Formula, Symmetry, System, Functional, Result, experiment
VSc2MnO6, P1, -, r2SCAN+U, "electrons per atom (filled shells, Mn 3d) 5.1; band centre from the valence band top (filled shells, Mn 3d) -2.74 eV; electrons per atom (filled shells, Sc 3d) 1.2; band centre from the valence band top (filled shells, Sc 3d) -4.21 eV; electrons per atom (filled shells, V 3d) 2.9; band centre from the valence band top (filled shells, V 3d) -3.56 eV", -
jacobsite (Fe2MnO4), -, -, GW (G₀W₀@r2SCAN), computed band gap 1.3 eV, "Fe2MnO4 (Fd-3m): band gap = 1.5 eV (nanostructure, 6 nm, diffuse reflectance)"
3R-RhCuO2, -, (11-20) face, r2SCAN+rVV10, surface energy 1.8 J/m2, -
AgLa2Sb4, P-4m2, -, r2SCAN+rVV10, "electrons per atom (filled shells, La 5d) 2.2; band centre from the Fermi level (filled shells, La 5d) -2.28 eV; electrons per atom (filled shells, La 4f) 0.2; band centre from the Fermi level (filled shells, La 4f) -1.23 eV; electrons per atom (filled shells, Ag 4d) 9.7; band centre from the Fermi level (filled shells, Ag 4d) -5.13 eV", -
InO, P4_12_12, -, r²SCAN, volume 22 Å³/atom, -
Cu6GaGe, Pmm2, -, r²SCAN, mean Bader basin volume (Cu) 11.7 Å³; mean Bader basin volume (Ga) 12.9 Å³; mean Bader basin volume (Ge) 14.7 Å³, -
CdSiP2, I-42d, "tungsten on the cadmium site (W_Cd), 1 in 8", r²SCAN, lattice constant a 5.624 Å; lattice constant c 10.62 Å; mean distance from the doped site to its 4 nearest neighbours 2.363 Å; change in volume per atom -1.162 %, -
NbMnP, Pnma, -, r²SCAN, energy of formation -0.9 eV/atom, -
KErTe2 (10-14) [R-3m] with a Cu2HgGeS4 (110) [I-42m] overlayer, -, -, r2SCAN+rVV10, work of separation 0.50 J/m²; shortest distance across 2.50 Å; interface dipole 1.06 eV, -
BeB2O4, I-42d, (101) face, r²SCAN, surface energy 0.9 J/m2, -
IrV9, C2/m, -, r²SCAN, shear modulus 52.1 GPa; Young's modulus 145 GPa; Poisson ratio 0.39; density 8.17 g/cm³; hydrostatic bulk modulus 218 GPa; universal anisotropy index 0.86, -
InLaO3, P6_3cm, -, r²SCAN, strongest Raman line 584 cm-1; strongest Raman line percent of area 27; strongest Raman line efficiency 160 ×10⁻⁹ per cm per sr; total Raman efficiency 580 ×10⁻⁹ per cm per sr; mean electronic permittivity 4.18, -
In2Zn2S5, P6_3mc, -, HSE06, computed least direct gap 0.86 eV, "optical gap = 2.65 eV (hexagonal, 77 K, from fundamental absorption edge)"
SnCu4P10, R3m, -, r2SCAN+rVV10, net moment 0.0 μB/atom, -
RhFeBaP2, I-4m2, -0.5% uniaxial strain along [001], HSE06, "density of states within about 0.2 eV of the Fermi level 0.250 states/eV per atom; energy relative to the unstrained cell 0.158 meV/atom; uniaxial stress, positive in tension -0.562 GPa", -
Sc2MgTi, P4/mmm, "(100) surface, ending in Mg (out of MgTi) over 2 Sc and, on the other side, ending in Ti (out of MgTi) over 2 Sc", r²SCAN, mean surface energy 1.45 J/m²; mean tensile surface stress averaged over directions 1.1 N/m, -